Calculated properties

Compound	Space group	measured	Method	Remark	Visible light transmittance of a 10 nm metal film (DMFT) [%]	PM-phase bandgap Eg in the DMFT calculation of optical spectra [eV]	Ratio of DMFT to DFT optical spectral weight up to 0.5 eV [%]	DMFT absorption coefficient at 5000 nm [per μm]	5000 nm optical reflectivity within DMFT [%]	α_sol (flat surface, DMFT) [%]
L10 platinum manganese	-	band gap = 0 eV (metallic, no gap)	r2SCAN+DMFT at 600 K with a fixed double counting	-	14	0.0	40	29.9	85	35.7
TiFe7	Im-3m, #229	-	r2SCAN+DMFT at 600 K with a fixed double counting	-	16	0.0	66	34.5	87	30.9
Tb2Fe5Co12	R-3m, #166	-	r2SCAN+DMFT at 600 K with a fixed double counting	4f levels left out	20	0.0	85	36.1	87	31.6